{"formula": "strontium nitride chloride (Sr2NCl)", "sg": "R-3m", "xc": "r²SCAN", "Cv (T = 50 K) [J/(mol K)]": 27.6, "Cv (T = 100 K) [J/(mol K)]": 60.8, "Cv (T = 200 K) [J/(mol K)]": 85.2, "Cv (T = 298 K) [J/(mol K)]": 92.4, "Cv (T = 600 K) [J/(mol K)]": 97.6, "Cv (T = 1000 K) [J/(mol K)]": 99.2}
{"formula": "Sr3Zn2P4", "sg": "C2/m", "xc": "r²SCAN", "Cv (T = 50 K) [J/(mol K)]": 64.8, "Cv (T = 100 K) [J/(mol K)]": 140.4, "Cv (T = 200 K) [J/(mol K)]": 194.4, "Cv (T = 298 K) [J/(mol K)]": 209.7, "Cv (T = 600 K) [J/(mol K)]": 220.5, "Cv (T = 1000 K) [J/(mol K)]": 223.2}
{"formula": "Zn2SiF8", "sg": "C2/m", "xc": "r²SCAN", "Cv (T = 50 K) [J/(mol K)]": 34, "Cv (T = 100 K) [J/(mol K)]": 94, "Cv (T = 200 K) [J/(mol K)]": 174, "Cv (T = 298 K) [J/(mol K)]": 216, "Cv (T = 600 K) [J/(mol K)]": 256, "Cv (T = 1000 K) [J/(mol K)]": 267}
{"formula": "Al2Si4O10(O2)", "sg": "P-1", "xc": "r2SCAN+rVV10", "Cv (T = 50 K) [J/(mol K)]": 22, "Cv (T = 100 K) [J/(mol K)]": 79, "Cv (T = 200 K) [J/(mol K)]": 193, "Cv (T = 298 K) [J/(mol K)]": 270, "Cv (T = 600 K) [J/(mol K)]": 380, "Cv (T = 1000 K) [J/(mol K)]": 421}
{"formula": "tetrachlorotitanium (TiCl4)", "sg": "P2_1/c", "xc": "r2SCAN+rVV10", "Cv (T = 50 K) [J/(mol K)]": 55.0, "Cv (T = 100 K) [J/(mol K)]": 80.5, "Cv (T = 200 K) [J/(mol K)]": 102.0, "Cv (T = 298 K) [J/(mol K)]": 112.0, "Cv (T = 600 K) [J/(mol K)]": 121.0, "Cv (T = 1000 K) [J/(mol K)]": 123.5}
{"formula": "Cu2InGaTe4", "sg": "I-42m", "xc": "r2SCAN+rVV10", "Cv (T = 50 K) [J/(mol K)]": 85.6, "Cv (T = 100 K) [J/(mol K)]": 149.6, "Cv (T = 200 K) [J/(mol K)]": 184.0, "Cv (T = 298 K) [J/(mol K)]": 192.8, "Cv (T = 600 K) [J/(mol K)]": 197.6, "Cv (T = 1000 K) [J/(mol K)]": 199.2}
{"formula": "SrCuO2", "sg": "Cmcm", "xc": "r²SCAN", "Cv (T = 50 K) [J/(mol K)]": 15.2, "Cv (T = 100 K) [J/(mol K)]": 41.2, "Cv (T = 200 K) [J/(mol K)]": 71.2, "Cv (T = 298 K) [J/(mol K)]": 84.0, "Cv (T = 600 K) [J/(mol K)]": 95.2, "Cv (T = 1000 K) [J/(mol K)]": 98.0}
{"formula": "V2Si2O7", "sg": "Fd-3m", "xc": "r2SCAN+U", "Cv (T = 50 K) [J/(mol K)]": 12, "Cv (T = 100 K) [J/(mol K)]": 46, "Cv (T = 200 K) [J/(mol K)]": 121, "Cv (T = 298 K) [J/(mol K)]": 175, "Cv (T = 600 K) [J/(mol K)]": 240, "Cv (T = 1000 K) [J/(mol K)]": 261}
{"formula": "KLiTe", "sg": "P4/nmm", "xc": "r2SCAN+rVV10", "Cv (T = 50 K) [J/(mol K)]": 29.4, "Cv (T = 100 K) [J/(mol K)]": 49.8, "Cv (T = 200 K) [J/(mol K)]": 65.7, "Cv (T = 298 K) [J/(mol K)]": 70.2, "Cv (T = 600 K) [J/(mol K)]": 73.5, "Cv (T = 1000 K) [J/(mol K)]": 74.4}
{"formula": "calcium tellurate (CaTeO4)", "sg": "Pbcn", "xc": "r²SCAN", "Cv (T = 50 K) [J/(mol K)]": 15.6, "Cv (T = 100 K) [J/(mol K)]": 44.4, "Cv (T = 200 K) [J/(mol K)]": 87.0, "Cv (T = 298 K) [J/(mol K)]": 111.0, "Cv (T = 600 K) [J/(mol K)]": 137.4, "Cv (T = 1000 K) [J/(mol K)]": 144.6}
{"formula": "Ba3NiSn2O9", "sg": "P-3m1", "xc": "r2SCAN+U", "Cv (T = 50 K) [J/(mol K)]": 58, "Cv (T = 100 K) [J/(mol K)]": 162, "Cv (T = 200 K) [J/(mol K)]": 274, "Cv (T = 298 K) [J/(mol K)]": 320, "Cv (T = 600 K) [J/(mol K)]": 358, "Cv (T = 1000 K) [J/(mol K)]": 368}
{"formula": "TbScO3", "sg": "Pnma", "xc": "r²SCAN", "Cv (T = 50 K) [J/(mol K)]": 15.5, "Cv (T = 100 K) [J/(mol K)]": 39.5, "Cv (T = 200 K) [J/(mol K)]": 78.5, "Cv (T = 298 K) [J/(mol K)]": 98.5, "Cv (T = 600 K) [J/(mol K)]": 117.0, "Cv (T = 1000 K) [J/(mol K)]": 122.0}
{"formula": "La3MnGaS7", "sg": "P6_3", "xc": "r²SCAN", "Cv (T = 50 K) [J/(mol K)]": 79, "Cv (T = 100 K) [J/(mol K)]": 175, "Cv (T = 200 K) [J/(mol K)]": 253, "Cv (T = 298 K) [J/(mol K)]": 277, "Cv (T = 600 K) [J/(mol K)]": 294, "Cv (T = 1000 K) [J/(mol K)]": 298}
{"formula": "Cu2MgSiSeS3", "sg": "Cm", "xc": "r²SCAN", "Cv (T = 50 K) [J/(mol K)]": 48.0, "Cv (T = 100 K) [J/(mol K)]": 100.0, "Cv (T = 200 K) [J/(mol K)]": 155.2, "Cv (T = 298 K) [J/(mol K)]": 176.0, "Cv (T = 600 K) [J/(mol K)]": 192.8, "Cv (T = 1000 K) [J/(mol K)]": 196.8}
{"formula": "HfTe3", "sg": "P21/m", "xc": "r2SCAN+rVV10", "Cv (T = 50 K) [J/(mol K)]": 49.6, "Cv (T = 100 K) [J/(mol K)]": 80.8, "Cv (T = 200 K) [J/(mol K)]": 94.4, "Cv (T = 298 K) [J/(mol K)]": 97.2, "Cv (T = 600 K) [J/(mol K)]": 99.2, "Cv (T = 1000 K) [J/(mol K)]": 99.6}
{"formula": "CsIn3O5", "sg": "Pnma", "xc": "r²SCAN", "Cv (T = 50 K) [J/(mol K)]": 47.7, "Cv (T = 100 K) [J/(mol K)]": 95.4, "Cv (T = 200 K) [J/(mol K)]": 156.6, "Cv (T = 298 K) [J/(mol K)]": 186.3, "Cv (T = 600 K) [J/(mol K)]": 213.3, "Cv (T = 1000 K) [J/(mol K)]": 220.5}
{"formula": "pyrochlore gadolinium hafnate (Gd2Hf2O7)", "experiment": "heat capacity = 224.2 J/(mol K) (298.15 K, adiabatic calorimetry)", "xc": "r²SCAN", "Cv (T = 50 K) [J/(mol K)]": 51, "Cv (T = 100 K) [J/(mol K)]": 108, "Cv (T = 200 K) [J/(mol K)]": 182, "Cv (T = 298 K) [J/(mol K)]": 220, "Cv (T = 600 K) [J/(mol K)]": 257, "Cv (T = 1000 K) [J/(mol K)]": 268}
{"formula": "Heusler Cu2ZrAl", "xc": "r²SCAN", "Cv (T = 50 K) [J/(mol K)]": 27.2, "Cv (T = 100 K) [J/(mol K)]": 60.8, "Cv (T = 200 K) [J/(mol K)]": 86.4, "Cv (T = 298 K) [J/(mol K)]": 93.2, "Cv (T = 600 K) [J/(mol K)]": 98.0, "Cv (T = 1000 K) [J/(mol K)]": 99.2}
{"formula": "half-Heusler GdPtSb", "xc": "r²SCAN", "Cv (T = 50 K) [J/(mol K)]": 34.8, "Cv (T = 100 K) [J/(mol K)]": 59.7, "Cv (T = 200 K) [J/(mol K)]": 70.5, "Cv (T = 298 K) [J/(mol K)]": 72.9, "Cv (T = 600 K) [J/(mol K)]": 74.4, "Cv (T = 1000 K) [J/(mol K)]": 74.7}
{"formula": "rock-salt holmium monoselenide (HoSe)", "xc": "r²SCAN", "Cv (T = 50 K) [J/(mol K)]": 22.2, "Cv (T = 100 K) [J/(mol K)]": 37.6, "Cv (T = 200 K) [J/(mol K)]": 46.2, "Cv (T = 298 K) [J/(mol K)]": 48.2, "Cv (T = 600 K) [J/(mol K)]": 49.4, "Cv (T = 1000 K) [J/(mol K)]": 49.8}
{"formula": "BaSbO(BO3)", "sg": "Pnma", "xc": "r²SCAN", "Cv (T = 50 K) [J/(mol K)]": 35.0, "Cv (T = 100 K) [J/(mol K)]": 69.3, "Cv (T = 200 K) [J/(mol K)]": 105.0, "Cv (T = 298 K) [J/(mol K)]": 125.3, "Cv (T = 600 K) [J/(mol K)]": 154.7, "Cv (T = 1000 K) [J/(mol K)]": 165.9}
{"formula": "FeTh2S5", "sg": "C2/c", "xc": "r²SCAN", "Cv (T = 50 K) [J/(mol K)]": 53.6, "Cv (T = 100 K) [J/(mol K)]": 116.0, "Cv (T = 200 K) [J/(mol K)]": 169.6, "Cv (T = 298 K) [J/(mol K)]": 184.8, "Cv (T = 600 K) [J/(mol K)]": 196.0, "Cv (T = 1000 K) [J/(mol K)]": 198.4}
{"formula": "Na5AuO4", "sg": "C2/m", "xc": "r²SCAN", "Cv (T = 50 K) [J/(mol K)]": 36, "Cv (T = 100 K) [J/(mol K)]": 100, "Cv (T = 200 K) [J/(mol K)]": 178, "Cv (T = 298 K) [J/(mol K)]": 210, "Cv (T = 600 K) [J/(mol K)]": 238, "Cv (T = 1000 K) [J/(mol K)]": 245}
{"formula": "platinic sulfate (Pt(SO4)2)", "sg": "C2/m", "xc": "r2SCAN+rVV10", "Cv (T = 50 K) [J/(mol K)]": 32, "Cv (T = 100 K) [J/(mol K)]": 69, "Cv (T = 200 K) [J/(mol K)]": 130, "Cv (T = 298 K) [J/(mol K)]": 172, "Cv (T = 600 K) [J/(mol K)]": 233, "Cv (T = 1000 K) [J/(mol K)]": 257}